Calculated properties

formula, space group, case, experiment, functional, remark, electronic heat capacity coefficient γ [mJ/(mol K²)]
CdI2-type PdTe₂, -, [0001] axis strained uniaxially by -1.5%, "PdTe2 (P-3m1): Sommerfeld coefficient 6 mJ/(mol K²) (from 0.4 to 3 K, from the normal state's heat capacity, on a single crystal)", PBEsol+DMFT, -, 3.462
Ti6O, P-31m, -, -, PBEsol+DMFT, -, 13.006
Ba₂NiO₄, I4/mmm, "(0 0 1) surface, 19.3 Å slab", -, PBEsol+DMFT, -, 5.348
Sc₃TiO, Pm3̄m, -, -, PBEsol+DMFT, not the ground state, 32.835